Simulation summary

Ge0.23Sb0.23Te0.25Se0.29 glass was studied in r2SCAN+rVV10 (remark: a learned potential made the glass), where its harmonic lattice specific heat C_V at 500 K equals 0.247 kJ/(kg K) and its harmonic lattice specific heat C_V at 600 K equals 0.248 kJ/(kg K).

Within r²SCAN, LaIr3Ga2 (#191) is found to have an elastic tensor component C11 of 299 GPa, an elastic tensor component C12 of 93.9 GPa, an elastic tensor component C13 of 138 GPa, an elastic tensor component C33 of 319 GPa and an elastic tensor component C44 of 86.6 GPa.

Within evGW0@PBEsol, Sc2AlN3 (#164) is found to have a computed band gap of 1.58 eV.

Pd6Ag5Al (Cmmm) was studied in r²SCAN, where its perceptual lightness L* equals 82, its CIE 1976 a* coordinate equals 0.00, its CIELAB b* (+ yellow, − blue) equals 6 and its C*_ab equals 6.

Within DD-RSH-CAM, Te vacancy in Nb3Sb2Te5 (I-43m) (site 8c at 0.34 0.34 0.34) is found to have a (2+/+) CTL above the VBM of 0.09 eV, a (2+/+) CTL below the CBM of 1.01 eV, a (+/0) CTL above the VBM of 0.45 eV, a donor ionization energy (+/0) of 0.64 eV, an acceptor ionization energy (0/-) of 0.82 eV and a (0/-) CTL below the CBM of 0.28 eV.

N-type conduction in CdInSbTe (#160) was studied in r2SCAN with spin–orbit coupling (remark: The undoped crystal's own electrons and holes change the coefficient by 10 μV/K or more up to 10¹⁸ per cm³ at 900 K, and the second set's often at heavier doping and lower temperature too. Those values hang on the gap, and on giving electrons and holes the same relaxation time. r2SCAN usually makes a gap too narrow. HSE06 gives these bands a gap of 0.55 eV), where its highest power factor normalised by the relaxation time at 600 K with a Seebeck coefficient of magnitude no less than 100 microvolts per K equals 2.0 ×10¹⁰ W/(m K² s).

ZrAuAg2 (Pmm2) was studied in PBEsol, where its frequency of the lowest Γ-point optical mode (negative values denote imaginary frequencies) equals 82.74 cm-1.

Within r²SCAN, BaMg2P2 (#164) is found to have a crystal density of 3.28 g/cm^3, an E_hull (compound itself excluded from the hull) of -116 meV atom⁻¹ and a cohesive energy of 3.58 eV atom⁻¹.

BaLaAlO4 (P212121) was studied in r²SCAN, where its Pugh ratio (K/G) equals 2.03, its longitudinal sound velocity equals 5.66 km s⁻¹, its shear wave velocity equals 3.09 km s⁻¹, its mean sound velocity v_m equals 3.45 km s⁻¹, its Debye temperature (Θ_D) equals 417 K and its minimum lattice contribution to the thermal conductivity equals 1.1 W/(m·K).

Within r2SCAN with spin–orbit coupling, SrNiC2 (Amm2) (remark: The undoped crystal's own electrons and holes change the coefficient by 10 μV/K or more up to 10¹⁹ per cm³ at 300 K, up to 10²⁰ at 600 K and up to 10²¹ at 900 K, and the second set's often at heavier doping and lower temperature too. Those values, of which some even have their sign reversed, hang on the gap, and on giving electrons and holes the same relaxation time. r2SCAN usually makes a gap too narrow. HSE06 gives these bands a gap of 0.51 eV) is found to have a thermopower S (undoped, a direction, 300 K) of -288 μV/K, a thermopower S (undoped, a direction, 600 K) of -248 μV/K, a thermopower S (undoped, a direction, 900 K) of -237 μV/K, a Seebeck tensor component S_bb at room temperature without doping of -104 μV/K, a Seebeck tensor component S_bb at 600 K without doping of -121 μV/K and a Seebeck tensor component S_bb at 900 K without doping of -106 μV/K.

Within r2SCAN with spin–orbit coupling, WMoS4 (P-3m1) (remark: The undoped crystal's own electrons and holes change the coefficient by 10 μV/K or more up to 10¹⁸ per cm³ at 900 K, and the second set's often at heavier doping and lower temperature too. Those values hang on the gap, and on giving electrons and holes the same relaxation time. r2SCAN usually makes a gap too narrow. HSE06 gives these bands a gap of 1.33 eV) is found to have an undoped electrical conductivity over relaxation time at 600 K of 0.00067 ×10¹⁸ per Ω m s and an undoped electrical conductivity over relaxation time at 900 K of 0.025 ×10¹⁸ per Ω m s.

CdHe2HfF6 (#225) (at the lattice parameters of CdHe2TiF6) was studied in SevenNet-l3i5 (machine-learned potential), where its frequency of the lowest Γ-point optical mode (negative values denote imaginary frequencies) equals -151.4 cm-1.

Within r2SCAN+rVV10 with HSE06 band edges, the S_N defect in C17H16N2 (#2) (chemical potentials from equilibrium with the compound's decomposition products, position 2i, (x, y, z) = (0.17, 0.87, 0.19)) is found to have a formation energy at the VBM for charge state 0 of 0.76 eV and a formation energy at the VBM for charge state -1 of 4.00 eV.

Fe2Ni9Ir (P4/mmm) was studied in r²SCAN, where its elastic tensor component C11 equals 303 GPa, its elastic tensor component C12 equals 185 GPa, its elastic tensor component C13 equals 176 GPa, its elastic tensor component C33 equals 306 GPa, its elastic tensor component C44 equals 132 GPa and its elastic tensor component C66 equals 140 GPa.

Ni12GaSn3 (P4/mmm) was studied in r²SCAN, where its avg. Bader charge (Ni) equals -0.18 e, its avg. Bader charge (Ga) equals 0.44 e and its avg. Bader charge (Sn) equals 0.58 e.

Interstitial H in Ti3Sn7O20 (Cmmm) was studied in r2SCAN with HSE06 band edges (remark: further charges may be stable), where its photoluminescence linewidth at room temperature for recombination of a valence-band hole with the defect in charge state 0 equals 0.59 eV.

Sr2Ni3PdSb4 (#115) was studied in r²SCAN, where its interband ε_2 at 0.5 eV equals 59, its interband ε_2 at 0.75 eV equals 41, its interband ε_2 at 1 eV equals 25, its interband ε_2 at 1.25 eV equals 18, its interband ε_2 at 1.5 eV equals 12 and its interband ε_2 at 2 eV equals 7.9.

Mg2AgAl (Pmmm) was studied in r²SCAN, where its interband ε_2 at 3 eV equals 5.9 and its interband ε_2 at 5 eV equals 1.5.

Zr4Co3Al16 (#123) was studied in r²SCAN, where its real part ε_1 of the complex permittivity for 633 nm light equals 1.0 and its ε″(633 nm) equals 21.

YPd8Cu4 (#139) was studied in r²SCAN, where its interband ε_2 at 3 eV equals 15 and its interband ε_2 at 5 eV equals 5.5.

Within r2SCAN with HSE06 band edges, the O_i defect in BiMg2O2(PO4) (#62) (growth conditions most conducive to defect formation) (remark: further charges may be stable) is found to have a formation energy at the VBM for charge state +1 of 1.81 eV, a formation energy at the VBM for charge state 0 of 2.85 eV, a formation energy at the VBM for charge state -1 of 5.73 eV and a formation energy at the VBM for charge state -2 of 7.93 eV.

Within r2SCAN+rVV10, Mg2Si (111) (Fm-3m)/ZnO (11-20) (P63mc) is found to have an interfacial work of separation of 1.75 J m⁻², a shortest nearest-neighbor distance across the interface of 1.93 Å and a dipole-induced potential shift at the interface of -1.49 eV.

Within HSE06, the Sn_Fe defect in Heusler Co2FeSi (with 25% tin) is found to have a density of states within about 0.4 eV of the Fermi energy of 0.115 states/eV per atom, a spin polarisation in the vicinity of the Fermi level of 98.12 %, a net μ_spin per cell of 20 Bohr magnetons and a largest atomic spin magnetic moment of 3.324 Bohr magnetons.

Within r²SCAN, L12 trititanium aluminide is found to have a mean atomic volume of 16.5 A^3/atom. Experimentally, Ti3Al (P63/mmc) has a volume of 16.72 Å³/atom (300 K, diffraction).

Within r2SCAN+rVV10, Mo(NH3)F6 (#8) is found to have a magnetic moment per atom of 0.00 Bohr magnetons per atom.

Within r2SCAN+rVV10, C2H3KN4O4 (#14) is found to have a mean atomic volume of 10.6 A^3/atom. In experiments on it, the volume is 11.22 Å³/atom (296 K, diffraction).

Within HSEsol, alpha-tungsten carbide ((11-20)-plane biaxial strain: +0.75%) is found to have a computed band gap of 0.00 eV. In experiments on unstrained WC (P-6m2), the band gap is 0 eV (a metal, no gap).

Sc2Pt9Ga (P4/mmm) was studied in r²SCAN, where its K_0 equals 226 GPa.

The (0001) surface plane of Nb8Rh (#148) was studied in r²SCAN, where its E_surf equals 2.55 J m⁻².

Within r²SCAN, Sc4FeRh5 (#123) is found to have a plasma energy ħω_p of 2.45 eV, an rms electron group velocity at E_F of 3.38 ×10⁵ m/s, a ρ_0λ product of 33.1 ×10⁻¹⁶ Ω m², a min. plasma freq. of 2.01 eV, a maximum plasma energy ħω_p of 2.64 eV and a ρλ product along the best axis of 27.8 ×10⁻¹⁶ Ω m².

H_i migration in diamond-cubic carbon (q=+1) was studied in r²SCAN, where its migration energy (E_m) for three-dimensional transport equals 0.21 eV.

CaAl2S4 (calcium thioaluminate) (#97) (under uniaxial strain of +1.6% in the [100] direction, other dimensions fixed) was studied in PBEsol, where its frequency of the lowest Γ-point optical mode (negative values denote imaginary frequencies) equals 70.78 cm-1, its relative permittivity ε_r (electronic contribution, averaged over directions) equals 5.202 and its orientationally averaged refractive index in the long-wavelength limit equals 2.281.